Formula & Space group & System & Method & Remark & Result & measured \\
\hline
Ag2HgSiSeS3 & Cm & - & r²SCAN & - & highest longitudinal-optic (LO) polar mode frequency 523 cm^-1 & - \\
tetragonal GaMoO4 & I4_1md & - & r²SCAN+U and HSE06 & signs depend on the cell's orientation & e15 coefficient 0.07 C/m²; e31 coefficient -0.54 C/m²; e33 coefficient -2.25 C/m² & - \\
Y3Se & R-3m & - & r²SCAN+rVV10 & - & D(E_F) 0.70 per eV per atom & - \\
rhombohedral LaGaSe2 & R-3m & (0001) slab & band alignment in G0W0 (on r²SCAN's bands) & - & surface quasiparticle ionisation energy (IE) from G_0W_0 5.15 eV; surface one-shot GW electron affinity at the most stable facet 3.51 eV & - \\
Ho3SnTe2 & C2/m & - & r²SCAN, for the best-conducting or the mean polarisation & - & lowest plasmon resonance energy (max-conductivity or avg. polarization) 1.01 eV & - \\
C12H14CoN4O5Se2 & P-1 & - & r²SCAN+rVV10 & - & electron effective mass at 6° from the c axis 3.6 mₑ; electron effective mass m_e* at 4° to [1−10] 12 mₑ & - \\
monoclinic C2H10As2N2O4 & C2/c & V(H) center, site 8f at 0.15 0.19 0.95, in equilibrium with the phases into which the crystal would decompose & r²SCAN+rVV10 with HSE06 band edges & - & defect formation energy of the +1 charge state for E_F at the valence band edge 1.03 eV; defect formation energy of the 0 charge state for E_F at the valence band edge 2.10 eV; defect formation energy of the -1 charge state for E_F at the valence band edge 3.28 eV & - \\
YV2Fe5Co5 & Imm2 & - & r²SCAN & - & Co 3d orbital occupancy per atom 7.8; cobalt 3d band centre (filled states only, Fermi level at zero) -2.58 eV & - \\
P41212 SiO2(100) on Fm-3m Al(110) & - & - & r²SCAN+rVV10 & this method missed its lab check & bulk static ε_r of the film material along the surface normal 4.10; bulk ε_∞,zz of the film material (z along the film normal) 2.25 & - \\
hexagonal BaAg5 (10-10) on orthorhombic PdS2 (001) & - & - & r²SCAN+rVV10 & - & shortest film–substrate distance 2.40 Å; interface dipole -1.99 eV & - \\
hexagonal CdS (10-10) on cubic BaSnO3 (100) & - & - & r²SCAN+rVV10 & - & W_sep 0.891 J/m2; shortest film–substrate distance 2.23 Å; interface dipole 1.47 eV & - \\
V4Mo3Ru & P4/mmm & - & r²SCAN & - & zz component of the V electric-field-gradient tensor in its principal axis system 0.17 ×10²¹ V/m²; V quadrupolar asymmetry parameter η_Q 0.51; V quadrupolar coupling constant C_Q (absolute value) 0.218 MHz; highest NQR transition frequency for V 0.045 MHz; zz component of the Ru electric-field-gradient tensor in its principal axis system 0.36 ×10²¹ V/m²; Ru quadrupolar asymmetry parameter η_Q 0.00 & - \\
CaCo2SiP & I4mm & - & r²SCAN & - & L* 69; b* (CIELAB color) 3; C*_ab 4 & - \\
triclinic C12H8Br2CuN2O5 & P-1 & - & HSE & - & theoretical band gap 3.85 eV & - \\
cubic TiCoZnAl & F-43m & - & r²SCAN & - & Al 3p orbital occupancy per atom 3.0; aluminum 3p band centre (filled states only, Fermi level at zero) -3.68 eV & - \\
trigonal InHfTe2 & P-3m1 & - & r²SCAN+rVV10 & - & Te 5p orbital occupancy per atom 4.3; tellurium 5p band centre (filled states only, Fermi level at zero) -3.64 eV & - \\
tetragonal HfH2 (101) contact on hexagonal ZnO (11-20) & - & - & r²SCAN+rVV10 with HSE06 band edges & this method failed a lab check: a barrier's change between two metals on one substrate & n-type Schottky barrier height -0.0211 eV; p-type Schottky barrier height 2.54 eV & - \\
trigonal LiTl3Cr2Cl9 & P-3m1 & - & r²SCAN+U & - & theoretical direct gap E_g^dir 0.32 eV; theoretical band-gap energy (incl. SOC) 0.32 eV & - \\
Tl2UO2Cl4 & C2/m & - & r²SCAN & - & non-SOC r2SCAN band gap 2.14 eV & - \\
monoclinic C16H12N2S2 & P2_1/m & - & HSE & - & theoretical direct gap E_g^dir 2.46 eV; theoretical band-gap energy (incl. SOC) 2.46 eV & - \\
Al2PAs & P3m1 & - & PBEsol on HSE06 bands with spin–orbit coupling & - & electron mobility (directional average, 300 K) 224.2 cm² V⁻¹ s⁻¹; 300 K electron mobility parallel to the basal plane 279.2 cm² V⁻¹ s⁻¹; c-axis component of the electron mobility tensor at room temperature 114.0 cm² V⁻¹ s⁻¹; electron mobility parallel to the applied stress at room temperature 114.0 cm² V⁻¹ s⁻¹; mean electron mobility transverse to the applied stress at room temperature 279.2 cm² V⁻¹ s⁻¹; orientation-averaged mobility of holes at room temperature 249.2 cm² V⁻¹ s⁻¹ & - \\
monoclinic BaSr2Pb3Se4S2 & C2 & - & HSE & - & theoretical band gap 2.22 eV & - \\
monoclinic Zn2Sn2As3N & C2 & at 300 K & r²SCAN & - & 50% thermal conductivity accumulation frequency at 100 nm grain size 57 cm^-1; 90% thermal conductivity accumulation frequency at 100 nm grain size 121 cm^-1 & - \\
orthorhombic CaZn2 & Imma & - & OFR2 & - & cell length a 4.475 Å; lattice parameter b 7.243 Å; lattice parameter c 7.403 Å & a = 4.591, b = 7.337, c = 7.667 Å (on the paper's own axes) \\